Calculated properties

r2SCAN+rVV10 run on ZnCN2 (R-3m) finished: volume = 10.5 Å³/atom; vs measured: ZnCN2 (I-42d): volume = 13.16 Å³/atom (293 K, diffraction)
r2SCAN+rVV10 run on orthorhombic C5 N5 Pb2 Re1 (Imm2) finished: density = 4.64 g/cm³, energy above competing phases = 303 meV/atom, cohesive energy = 5.63 eV/atom
HSE06@PBE run on diamond cubic Si (Fd-3m) finished: calculated band gap = 1.13 eV; vs measured: band gap = 1.12 eV (diamond structure)
r2SCAN+U run on tetragonal Cl3 Cr1 Rb1 (I4/mcm) finished: formation energy = -1.74 eV/atom